Cr4RuPt (F-43m, #216) by r²SCAN -> bulk modulus 282 GPa
Cu5SbTe2 (I4/mmm, #139) by r2SCAN+rVV10 -> bulk modulus 46 GPa
Cu7ZnCr8O32 (P-1, #2) by r2SCAN+U -> bulk modulus 84 GPa
Cu3Ag2Sn (Amm2, #38) by PET-OMAD-S (machine-learned potential) -> bulk modulus 115 GPa
MgRuCuGa (Pmmm, #47) by r²SCAN -> bulk modulus 143 GPa
stibnite Sb2S3 (Pnma) by r²SCAN -> bulk modulus 21 GPa; vs observed: bulk modulus = 26.9 GPa (pressure-volume equation of state)
CaLaAgSi3 (Fmmm, #69) by r²SCAN -> bulk modulus 78 GPa
FeIr2 (Cmcm) by r²SCAN -> bulk modulus 281 GPa
Cd2Zr2Zn (I4/mmm, #139) by PET-MAD-S 1.6 (machine-learned potential) -> bulk modulus 84 GPa
RhNbO4 (I41md, #109) by r²SCAN -> bulk modulus 240 GPa
Sr(H2PO2)2 (C2/c, #15) by r2SCAN+rVV10 -> bulk modulus 23 GPa
CaMg2ZnF8 (Cmmm, #65) by r²SCAN -> bulk modulus 97 GPa
La3GeS2 (P-3m1, #164) by PET-OMat-S (machine-learned potential) -> bulk modulus 66 GPa
Zr3SiO8 (I-42m, #121) by r2SCAN+rVV10 -> bulk modulus 233 GPa
FeCo4Al (C2/m, #12) by r²SCAN -> bulk modulus 180 GPa
ZnTe (R3m) by PBEsol -> bulk modulus 50 GPa; vs observed: ZnTe (F-43m): bulk modulus = 51 GPa
Sr2Cu2In (Immm, #71) by PBEsol -> bulk modulus 43 GPa
C3H7ClFN (P21/c, #14) by r2SCAN+rVV10 -> bulk modulus 17 GPa
K2NaIrH6 (Fm-3m, #225) by PET-MAD-S 1.6 (machine-learned potential) -> bulk modulus 32 GPa
YRu2GeC (Cmcm, #63) by r²SCAN -> bulk modulus 181 GPa
Sr7Pa4WF44 (P1, #1) by r²SCAN -> bulk modulus 28 GPa
Cs4BaV6O18 (R3c, #161) by r2SCAN+U -> bulk modulus 34 GPa
CaLaN4 (C2) by r²SCAN -> bulk modulus 84 GPa
IrZn2Ge (P63/mmc, #194) by MACE-MPA-0 (machine-learned potential) -> bulk modulus 139 GPa